Computed values

YRh2GeSi (I4mm) / DFT-r2SCAN / resistivity at 300 K with current parallel to a 33 micro-ohm cm / resistivity ρc at T = 300 K 15 micro-ohm cm
YAlSi (Cmcm) / DFT-r2SCAN / resistivity at 300 K with current parallel to a 11 micro-ohm cm / 300 K resistivity in the b direction 30 micro-ohm cm / resistivity ρc at T = 300 K 14 micro-ohm cm
Y5Al3C4 (P4/mbm) / DFT-r2SCAN / resistivity at 300 K with current parallel to a 130 micro-ohm cm / resistivity ρc at T = 300 K 60 micro-ohm cm
tetragonal GeTeZr (P4/nmm) / DFT-r2SCAN / resistivity at 300 K with current parallel to a 14 micro-ohm cm / resistivity ρc at T = 300 K 150 micro-ohm cm; vs experimental value: resistivity 50 μΩ cm (tetragonal ZrSiS-type (PbFCl-type), single crystal, in the basal plane, 300 K, four-point ac resistivity)
tetragonal CaCoIrSi₂ (I4̄m2) / DFT-r2SCAN / resistivity at 300 K with current parallel to a 14 micro-ohm cm / resistivity ρc at T = 300 K 8.8 micro-ohm cm
D019 GaTi₃ / DFT-r2SCAN / resistivity at 300 K with current parallel to a 84 micro-ohm cm / resistivity ρc at T = 300 K 29 micro-ohm cm
tetragonal Bi₄Sc₅Se (I4/mmm) / PBEsol + spin-orbit coupling / resistivity at 300 K with current parallel to a 63 micro-ohm cm / resistivity ρc at T = 300 K 91 micro-ohm cm
orthorhombic CuGa₂Sc (Cmcm) / DFT-r2SCAN / resistivity at 300 K with current parallel to a 25 micro-ohm cm / 300 K resistivity in the b direction 19 micro-ohm cm / resistivity ρc at T = 300 K 28 micro-ohm cm
tetragonal Ge₂Ru₂Sr (I4/mmm) / DFT-r2SCAN / resistivity at 300 K with current parallel to a 26 micro-ohm cm / resistivity ρc at T = 300 K 33 micro-ohm cm
CNb₂P MAX phase / DFT-r2SCAN / resistivity at 300 K with current parallel to a 19 micro-ohm cm / resistivity ρc at T = 300 K 16 micro-ohm cm
tetragonal BaOSb₂Sc₂ (P4/mmm) / PBEsol + spin-orbit coupling / resistivity at 300 K with current parallel to a 81 micro-ohm cm / resistivity ρc at T = 300 K 29 micro-ohm cm
tetragonal Te₄Ti (P4/mcc) / PBEsol + spin-orbit coupling / resistivity at 300 K with current parallel to a 54 micro-ohm cm / resistivity ρc at T = 300 K 85 micro-ohm cm
orthorhombic Al₂Ba₃Sn₂ (Immm) / PBEsol + spin-orbit coupling / resistivity at 300 K with current parallel to a 45 micro-ohm cm / 300 K resistivity in the b direction 100 micro-ohm cm / resistivity ρc at T = 300 K 680 micro-ohm cm